{"formula": "Ca3Fe6Sn2O16", "sg": "Pm", "xc": "r2SCAN+U", "bulk modulus [GPa]": 155}
{"formula": "BaAlGeF", "sg": "P4/nmm", "xc": "DFT-r2SCAN", "bulk modulus [GPa]": 54}
{"formula": "silicon monotelluride", "sg": "Pnma, orthorhombic", "xc": "DFT-r2SCAN", "bulk modulus [GPa]": 19}
{"formula": "Cd₄HgTe₅", "sg": "R3m, rhombohedral", "xc": "Stillinger-Weber (force field)", "bulk modulus [GPa]": 43}
{"formula": "Ti₃Co₂In₃", "sg": "P6̄2m, hexagonal", "xc": "DFT-PBEsol", "bulk modulus [GPa]": 136}
{"formula": "Ta₃CrC₄", "sg": "Pm3̄m, cubic", "xc": "DFT-PBEsol", "bulk modulus [GPa]": 323}
{"formula": "ZrPdZn₄", "sg": "P6/mmm, hexagonal", "xc": "DFT-r2SCAN", "bulk modulus [GPa]": 126}
{"formula": "sodium iodide", "sg": "Fm3̄m, cubic", "xc": "SCAN", "bulk modulus [GPa]": 17, "experiment": "bulk modulus = 16.1 GPa (295 K, average of room-temperature measurements in Landolt-Börnstein)"}